r2SCAN+DMFT at 600 K with a fixed double counting gives Ti₄Mn (I4/m) (double counting: fixed, bands: r2scan, kelvin: 600) a magnetic ions' share of the states at the poorer edge of the gap by DMFT, taken as 0 if there is no gap or a wide band sets it of 0.00 % and an electronic heat capacity coefficient by DMFT of 14.0 mJ/(mol K²).
r2SCAN meta-GGA predicts that HfCuGe (I4/mmm) has an energy above hull of 0.0 meV/atom, a cohesive energy of 5.26 eV/atom, a states at Fermi level of 0.24 per eV per atom, an unenhanced Sommerfeld coefficient of 1.71 mJ/(mol K²), a density of 10.96 g/cm³ and a formation energy with spin-orbit coupling of -0.548 eV/atom.
r2SCAN meta-GGA predicts that Ti₆In₂CN (Fm3̄m) has a mean linear thermal expansion coefficient at 300 K of 7.713 10⁻⁶/K, a mean Grüneisen parameter at 300 K of 1.531, a heat capacity at constant pressure at 300 K of 220.3 J/(mol K) and an entropy at 298.15 K of 256.5 J/(mol K).
r2SCAN meta-GGA gives Ca₆Ag₂P (P2₁/c) an energy above hull of 69 meV/atom, a cohesive energy of 2.86 eV/atom, a states at Fermi level of 0.47 per eV per atom, an unenhanced Sommerfeld coefficient of 9.99 mJ/(mol K²) and a density of 2.78 g/cm³.
r2SCAN meta-GGA predicts that MnPt₄Cu (P2₁/m) has an energy above hull of 43 meV/atom, a cohesive energy of 5.34 eV/atom, a states at Fermi level of 0.62 per eV per atom, an unenhanced Sommerfeld coefficient of 8.82 mJ/(mol K²), a density of 17.1 g/cm³ and a formation energy with spin-orbit coupling of -0.345 eV/atom.
r2SCAN meta-GGA gives CaNi4P3 (P4/mmm) an energy above hull of 26 meV/atom, a cohesive energy of 4.61 eV/atom, a states at Fermi level of 0.59 per eV per atom, an unenhanced Sommerfeld coefficient of 11.04 mJ/(mol K²) and a density of 5.80 g/cm³.
r2SCAN meta-GGA gives Pd3Ga7 with Pt on 2 of 6 Pd sites and Pb on 4 of 14 Ga sites (remark: it fails the test of stability) a volume change on forming from the elements of -5.87 %, a heat of formation of -0.337 eV/atom and an energy above competing phases of 0.12 eV/atom.
r2SCAN, harmonic, at constant volume gives ScAlCO (R3̄m) a harmonic heat capacity at 298 K by r2SCAN of 70.8 J/(mol K).
r2SCAN meta-GGA gives ScInF₆ (R3̄) a vibrational entropy (50 K) of 18.4 J/(mol K), a vibrational entropy (100 K) of 61.6 J/(mol K), a vibrational entropy (200 K) of 142.4 J/(mol K), a vibrational entropy (298 K) of 204.8 J/(mol K), a vibrational entropy (600 K) of 332.0 J/(mol K) and a vibrational entropy (1000 K) of 430.4 J/(mol K).
r2SCAN+rVV10 predicts that Lu2MgSe4 (Fd-3m) has a vibrational entropy (50 K) of 36.4 J/(mol K), a vibrational entropy (100 K) of 101.5 J/(mol K), a vibrational entropy (200 K) of 199.5 J/(mol K), a vibrational entropy (298 K) of 264.6 J/(mol K), a vibrational entropy (600 K) of 383.6 J/(mol K) and a vibrational entropy (1000 K) of 471.8 J/(mol K).
r2SCAN meta-GGA gives SrMg₂GeSi (I4mm) an energy above hull of 10 meV/atom, a cohesive energy of 3.20 eV/atom, a states at Fermi level of 0.22 per eV per atom, an unenhanced Sommerfeld coefficient of 2.60 mJ/(mol K²) and a density of 3.43 g/cm³.
r2SCAN+rVV10 gives a-Ge₂₀In₈Se₇₂ (remark: a learned potential made the glass) a vibrational entropy at 300 K of 4.93 k_B per atom and a zero-point energy of 27.1 meV/atom.
PBEsol+DMFT predicts that Ni2In3Bi (Fmm2) has an electronic heat capacity coefficient γ of 8.952 mJ/(mol K²).
PBEsol+DMFT gives the HfTi₂O(100) surface (Cmmm) (4.6 Å thin film) an electronic heat capacity coefficient γ of 12.104 mJ/(mol K²).
r2SCAN meta-GGA predicts that FeRu₃ (Pmmn) has an energy above hull of 85 meV/atom, a cohesive energy of 5.80 eV/atom, a states at Fermi level of 0.80 per eV per atom, an unenhanced Sommerfeld coefficient of 7.52 mJ/(mol K²) and a density of 11.37 g/cm³.
PBEsol+DMFT predicts that CoPt₃Ni₄ (Imm2) (+1% (100) biaxial strain) has an electronic heat capacity coefficient γ of 109.36 mJ/(mol K²).
In experiments on NbP (I41md), the Sommerfeld coefficient is 0.15 mJ/(mol K²) (below 10 K, from the heat capacity, on a single crystal). PBEsol+DMFT gives NbP (Pnma) an electronic heat capacity coefficient γ of 2.190 mJ/(mol K²).
r2SCAN+rVV10 gives amorphous Al51Mg49 oxide (remark: a learned potential made the glass) a vibrational entropy at 300 K of 1.76 k_B per atom and a zero-point energy of 83.4 meV/atom.
PBEsol+DMFT predicts that TiSn₃S₄Te₄ (C2) (-1.5% (100) biaxial strain) has an electronic heat capacity coefficient γ of 8.41 mJ/(mol K²).
r2SCAN meta-GGA predicts that TiNi₅Zn₄ (P4/mmm) has an energy above hull of 42 meV/atom, a cohesive energy of 3.66 eV/atom, a states at Fermi level of 0.45 per eV per atom, an unenhanced Sommerfeld coefficient of 10.7 mJ/(mol K²) and a density of 8.42 g/cm³.
r2SCAN meta-GGA predicts that ScMoFe₄ (F4̄3m) has an energy above hull of 149 meV/atom, a cohesive energy of 4.66 eV/atom, a states at Fermi level of 1.10 per eV per atom, an unenhanced Sommerfeld coefficient of 15.54 mJ/(mol K²) and a density of 7.36 g/cm³.
r2SCAN meta-GGA predicts that La₂Pt₆CuB (R3̄m) has an energy above hull of 34 meV/atom, a cohesive energy of 6.09 eV/atom, a states at Fermi level of 0.32 per eV per atom, an unenhanced Sommerfeld coefficient of 7.6 mJ/(mol K²), a density of 13.83 g/cm³ and a formation energy with spin-orbit coupling of -0.849 eV/atom.
r2SCAN meta-GGA gives Ti₂MoPt (Fm3̄m) an energy above hull of 0.0 meV/atom, a cohesive energy of 5.87 eV/atom, a states at Fermi level of 0.35 per eV per atom, an unenhanced Sommerfeld coefficient of 3.32 mJ/(mol K²), a density of 10.48 g/cm³ and a formation energy with spin-orbit coupling of -0.704 eV/atom.
PBEsol+DMFT gives LaPd2GeSi (I4mm) an electronic heat capacity coefficient γ of 5.250 mJ/(mol K²).
r2SCAN meta-GGA predicts that Ba₆PtAu₂ (P2₁/c) has an energy above hull of 8 meV/atom, a cohesive energy of 3.36 eV/atom, a states at Fermi level of 0.75 per eV per atom, an unenhanced Sommerfeld coefficient of 15.93 mJ/(mol K²), a density of 5.88 g/cm³ and a formation energy with spin-orbit coupling of -0.596 eV/atom.
PBEsol+DMFT predicts that a sheet of Ti2VSn2S10 (C2/m) (2 layers) has an electronic heat capacity coefficient γ of 42.72 mJ/(mol K²).
r2SCAN meta-GGA gives Rb₄PdO₄ (C2/m) an energy above hull of 21 meV/atom, a cohesive energy of 3.15 eV/atom, a states at Fermi level of 0.28 per eV per atom, an unenhanced Sommerfeld coefficient of 5.85 mJ/(mol K²) and a density of 4.51 g/cm³.
PET-MAD, harmonic, on a structure that the potential relaxed and DFT didn't gives AlC (R3̄m) a ratio of the lowest phonon gap's upper edge to its lower (1 if there is no gap) by a learned potential of 1.06, a zero-point energy by a learned potential of 92.1 meV per atom and a vibrational entropy at 298 K by a learned potential of 25.2 J/(mol K).
r2SCAN meta-GGA gives ScFeC (Cmmm) an energy above hull of 161 meV/atom, a cohesive energy of 5.68 eV/atom, a states at Fermi level of 0.46 per eV per atom, an unenhanced Sommerfeld coefficient of 3.21 mJ/(mol K²) and a density of 4.89 g/cm³.
r2SCAN meta-GGA predicts that Mg₂WN₃ (C2/c) has an energy above hull of 137 meV/atom, a cohesive energy of 5.23 eV/atom, a states at Fermi level of 0.07 per eV per atom, an unenhanced Sommerfeld coefficient of 0.96 mJ/(mol K²), a density of 6.44 g/cm³ and a formation energy with spin-orbit coupling of -0.929 eV/atom.
PBEsol+DMFT gives the (010) surface of MgNi2As (Cmcm) (9.6 Å film) an electronic heat capacity coefficient γ of 4.208 mJ/(mol K²).
PBEsol+DMFT gives Nb₂GeAs₃ (P4̄m2) an electronic heat capacity coefficient γ of 3.954 mJ/(mol K²).